First-principles data

r²SCAN gives YAgMgF6 (P42nm) a main component V$_{zz}$ of the EFG tensor at Ag of -4.50 ×10²¹ V/m², an Ag quadrupolar asymmetry parameter η$_{Q}$ of 0.47, a main component V$_{zz}$ of the EFG tensor at Y of 3.20 ×10²¹ V/m², an Y quadrupolar asymmetry parameter η$_{Q}$ of 0.32, a main component V$_{zz}$ of the EFG tensor at Mg of 0.38 ×10²¹ V/m² and a Mg quadrupolar asymmetry parameter η$_{Q}$ of 0.71.

r²SCAN+rVV10 gives Hg$_{2}$Ga$_{2}$IBr (Pmc2$_{1}$) a main component V$_{zz}$ of the EFG tensor at I of -6.10 ×10²¹ V/m², an I quadrupolar asymmetry parameter η$_{Q}$ of 0.82, an absolute value of eQV_zz/h at the iodine nucleus of 101 MHz, a highest-frequency I NQR line of 27.6 MHz, a main component V$_{zz}$ of the EFG tensor at Br of 4.83 ×10²¹ V/m² and a Br quadrupolar asymmetry parameter η$_{Q}$ of 0.39.

r²SCAN+rVV10 gives C$_{7}$H$_{4}$Ag$_{3}$O$_{5}$P (P2$_{1}$/c) a main component V$_{zz}$ of the EFG tensor at P of -1.45 ×10²¹ V/m² and a P quadrupolar asymmetry parameter η$_{Q}$ of 0.61.

r²SCAN+rVV10 gives BaAuBi (I4$_{1}$md) a main component V$_{zz}$ of the EFG tensor at Ba of 3.36 ×10²¹ V/m², a Ba quadrupolar asymmetry parameter η$_{Q}$ of 0.95, an absolute value of eQV_zz/h at the barium nucleus of 19.2 MHz, a highest-frequency Ba NQR line of 10.9 MHz, a main component V$_{zz}$ of the EFG tensor at Bi of -57.7 ×10²¹ V/m² and a Bi quadrupolar asymmetry parameter η$_{Q}$ of 0.20.

r²SCAN+rVV10 gives La$_{4}$SnSbTe$_{2}$ (P2/m) a main component V$_{zz}$ of the EFG tensor at Sn of 1.43 ×10²¹ V/m², a Sn quadrupolar asymmetry parameter η$_{Q}$ of 0.39, a main component V$_{zz}$ of the EFG tensor at Sb of 2.18 ×10²¹ V/m², a Sb quadrupolar asymmetry parameter η$_{Q}$ of 0.55, an absolute value of eQV_zz/h at the antimony nucleus of 28.6 MHz and a highest-frequency Sb NQR line of 8.15 MHz.

r²SCAN gives Ba$_{6}$Bi$_{2}$Te$_{3}$O$_{18}$ (Immm) a main component V$_{zz}$ of the EFG tensor at Bi of -1.54 ×10²¹ V/m², a Bi quadrupolar asymmetry parameter η$_{Q}$ of 0.35, an absolute value of eQV_zz/h at the bismuth nucleus of 15.7 MHz and a highest-frequency Bi NQR line of 2.59 MHz.

r²SCAN predicts that Sr$_{2}$ZnNpS$_{5}$ (Cmc2$_{1}$) has a main component V$_{zz}$ of the EFG tensor at Zn of 6.49 ×10²¹ V/m², a Zn quadrupolar asymmetry parameter η$_{Q}$ of 0.62, an absolute value of eQV_zz/h at the zinc nucleus of 19.1 MHz and a highest-frequency Zn NQR line of 5.39 MHz.

r²SCAN predicts that CaTiO$_{3}$ (calcium titanate) (Imma) has a main component V$_{zz}$ of the EFG tensor at Ca of -2.35 ×10²¹ V/m², a Ca quadrupolar asymmetry parameter η$_{Q}$ of 0.44, an absolute value of eQV_zz/h at the calcium nucleus of 2.31 MHz, a highest-frequency Ca NQR line of 0.486 MHz, a main component V$_{zz}$ of the EFG tensor at Ti of -0.64 ×10²¹ V/m² and a Ti quadrupolar asymmetry parameter η$_{Q}$ of 0.81. As measured, CaTiO3 (Pnma) has a field gradient asymmetry of 0.75 (for Ca, by solid-state nuclear magnetic resonance, on a powder) and a quadrupole coupling of 2.09 MHz (for Ca, for ⁴³Ca, by solid-state nuclear magnetic resonance, on a powder).

r²SCAN+rVV10 predicts that La$_{4}$Ir$_{2}$Te (R$\bar{3}$m) has a main component V$_{zz}$ of the EFG tensor at Te of 5.82 ×10²¹ V/m² and a Te quadrupolar asymmetry parameter η$_{Q}$ of 0.00.

r²SCAN gives Ti$_{2}$Fe$_{5}$AlB$_{2}$ (P4/mbm) a main component V$_{zz}$ of the EFG tensor at Ti of 1.60 ×10²¹ V/m², a Ti quadrupolar asymmetry parameter η$_{Q}$ of 0.53, an absolute value of eQV_zz/h at the titanium nucleus of 9.58 MHz, a highest-frequency Ti NQR line of 1.99 MHz, a main component V$_{zz}$ of the EFG tensor at Al of 0.06 ×10²¹ V/m² and an Al quadrupolar asymmetry parameter η$_{Q}$ of 0.00.

r²SCAN predicts that RbUOsO$_{6}$ (Imma) has a main component V$_{zz}$ of the EFG tensor at Rb of 0.35 ×10²¹ V/m², an absolute value of eQV_zz/h at the rubidium nucleus of 1.11 MHz and a highest-frequency Rb NQR line of 0.564 MHz.

r²SCAN+U+rVV10 gives MoOSeCl7 (P-1) a main component V$_{zz}$ of the EFG tensor at Mo of 16.2 ×10²¹ V/m², a Mo quadrupolar asymmetry parameter η$_{Q}$ of 0.17, an absolute value of eQV_zz/h at the molybdenum nucleus of 8.60 MHz, a highest-frequency Mo NQR line of 2.57 MHz, a main component V$_{zz}$ of the EFG tensor at O of -2.29 ×10²¹ V/m² and an O quadrupolar asymmetry parameter η$_{Q}$ of 0.36.

r²SCAN predicts that YScCTe (P-3m1) has a main component V$_{zz}$ of the EFG tensor at Y of 1.39 ×10²¹ V/m², an Y quadrupolar asymmetry parameter η$_{Q}$ of 0.00, a main component V$_{zz}$ of the EFG tensor at Sc of 0.79 ×10²¹ V/m², a Sc quadrupolar asymmetry parameter η$_{Q}$ of 0.00, an absolute value of eQV_zz/h at the scandium nucleus of 4.20 MHz and a highest-frequency Sc NQR line of 0.901 MHz.

r²SCAN predicts that Mg$_{4}$PdZn$_{2}$ (R$\bar{3}$m) has a main component V$_{zz}$ of the EFG tensor at Pd of 1.30 ×10²¹ V/m², a Pd quadrupolar asymmetry parameter η$_{Q}$ of 0.00, an absolute value of eQV_zz/h at the palladium nucleus of 20.7 MHz, a highest-frequency Pd NQR line of 6.20 MHz, a main component V$_{zz}$ of the EFG tensor at Zn of -0.40 ×10²¹ V/m² and a Zn quadrupolar asymmetry parameter η$_{Q}$ of 0.00.

r²SCAN gives NbMnNiIr (Pmmm) a main component V$_{zz}$ of the EFG tensor at Nb of 2.40 ×10²¹ V/m², a Nb quadrupolar asymmetry parameter η$_{Q}$ of 0.22, an absolute value of eQV_zz/h at the niobium nucleus of 18.6 MHz, a highest-frequency Nb NQR line of 3.08 MHz, a main component V$_{zz}$ of the EFG tensor at Mn of -2.02 ×10²¹ V/m² and a Mn quadrupolar asymmetry parameter η$_{Q}$ of 0.09.

r²SCAN predicts that YCoRu$_{2}$Ga$_{4}$ (R$\bar{3}$m) has a main component V$_{zz}$ of the EFG tensor at Y of -0.68 ×10²¹ V/m², an Y quadrupolar asymmetry parameter η$_{Q}$ of 0.02, a main component V$_{zz}$ of the EFG tensor at Co of -2.01 ×10²¹ V/m², a Co quadrupolar asymmetry parameter η$_{Q}$ of 0.03, an absolute value of eQV_zz/h at the cobalt nucleus of 20.4 MHz and a highest-frequency Co NQR line of 4.36 MHz.